Computed values

crystal; symmetry; system; expt.; functional; volume [Å³/atom]
tetragonal LuNbO4; I41/amd, no. 141; under 6 GPa; -; optB88-vdW; 13.6
orthorhombic ordered AlSnSe1.5S0.5; Fmm2, no. 42; -; -; OFR2; 25.0
trigonal N6Sc5Y; P-3m1, no. 164; -; -; HSE; 11.8
rutile HfO2; -; -; HfO2 (P21/c): volume = 11.53 Å³/atom (diffraction); r²SCAN; 12.6
tetragonal Rh3Sn; I4/mmm, no. 139; -; -; r²SCAN; 15.1
tetragonal Cr2Pt9Sb; P4/mmm, no. 123; -; -; r²SCAN; 15.4
monoclinic CMoV; P2/m, no. 10; -; -; OFR2; 11.6
Pt8Co2ZnHg; I4/mmm; -; -; r²SCAN; 14.8
orthorhombic ordered Ba0.5Sr2.5SiO5; Fmm2, no. 42; -; -; GGA-PBEsol; 14.5
monoclinic ordered CsHg0.75Zn0.25In0.5Al0.5Te3; C2/c, no. 15; -; -; r²SCAN; 39.5
orthorhombic Al6Zr5; Cmmm, no. 65; -; -; r²SCAN; 19.2
trigonal BaGa2Pt2Sc; P-3m1, no. 164; -; -; r²SCAN; 21.9
orthorhombic Ag2GeMgSe4; Aem2, no. 39; -; -; GGA-PBEsol; 25.5
trigonal AgO6TaW; P-31c, no. 163; -; -; r²SCAN; 13.2
monoclinic Pb5SnTe6; C2/m, no. 12; -; -; SCAN; 34.0
orthorhombic AuCsF4; Immm, no. 71; -; -; PBE0; 20.4
orthorhombic AuCsS3U; Cmcm, no. 63; -; -; GGA-PBEsol; 26.0
tetragonal IrRuSc2; P4/mmm, no. 123; -; -; GGA-PBEsol; 16.0
tugarinovite (MoO2); -; -; volume = 10.96 Å³/atom (diffraction); r²SCAN; 10.9
orthorhombic Al5Ni2Pt2Si3; Fmm2, no. 42; -; -; r²SCAN; 15.2
hexagonal SSnTe; P63mc, no. 186; +2% strain applied along the [1-100] axis; -; r2SCAN+D3(BJ); 27.3
monoclinic Be3GeN5P; C2, no. 5; -; -; r²SCAN; 8.3
trigonal SSe2Zn3; P3m1, no. 156; -; -; MACE-MPA-0 (machine-learned potential); 22.6
monoclinic AlAs3B3N; Pm, no. 6; -; -; HSE; 13.8
WSe3; P21/c; -; -; GGA-PBEsol; 22.0
rhombohedral Ca2IO6Tl; R3, no. 146; -; -; r²SCAN; 15.5
cubic F3HNa4; Pm-3m, no. 221; -; -; r²SCAN; 12.4
orthorhombic IrTi; Cmmm, no. 65; -0.75% equibiaxial strain in (001); unstrained IrTi (P4/mmm): volume = 15.21 Å³/atom (diffraction); GAM; 14.8
BaCu3V2O8(OH)2; P-1; -; BaCu3V2O8(OH)2 (C2/m): volume = 11.64 Å³/atom (diffraction); r2SCAN+U; 11.7
tetragonal ordered CsLiTe0.5Se0.5; P4mm, no. 99; -; -; r2SCAN+rVV10; 31.3
Fe5Co3PtNi; P4mm; -; -; PET-OMat-S (machine-learned potential); 12.0
VPtGe; P21/m; -; -; r²SCAN; 14.8